Simulation summary

| Formula | Space group | Functional | Bulk elastic modulus [GPa] | experimental value |
|---|---|---|---|---|
| La4Co | I41/amd | DFT-r2SCAN | 30 | - |
| Co3Rh8Ge4 | P4/mmm | DFT-r2SCAN | 216 | - |
| cubic Ti₄MgO₈ | F-43m | DFT-r2SCAN | 143 | - |
| trigonal MgY₆Si₂S₁₄ | P3 | DFT-r2SCAN | 72 | - |
| Ta3Zn2N | P4132 | DFT-r2SCAN | 224 | - |
| triclinic Al₂CdZn₂Se₆ | P1 | DFT-PBEsol | 41 | - |
| Hf2CoIn | C2/m | DFT-r2SCAN | 113 | - |
| cubic Ru₂MnV | Fm-3m | DFT-r2SCAN | 239 | - |
| Sr(NO3)2 | Pa-3 | DFT-r2SCAN | 37 | bulk modulus = 33.7 GPa (at 293 K) |
| Cr5Fe | Cmmm | DFT-r2SCAN | 118 | - |
| rhombohedral Th₃YC₂As₂ | R-3m | DFT-PBEsol | 122 | - |
| Sr2Ir5Si4 | Fmmm | DFT-r2SCAN | 147 | - |
| cubic Ag₄PdY | F-43m | MACE-MPA-0 (machine-learned potential) | 93 | - |
| monoclinic C₆H₄BCl₃N₂Se | C2/m | r²SCAN+rVV10 | 13 | - |
| rhombohedral RuY₆O₁₂ | R-3 | DFT-r2SCAN | 153 | - |
| monoclinic Nb₂Cu₂SeS₅ | Cm | SevenNet-0 (machine-learned potential) | 76 | - |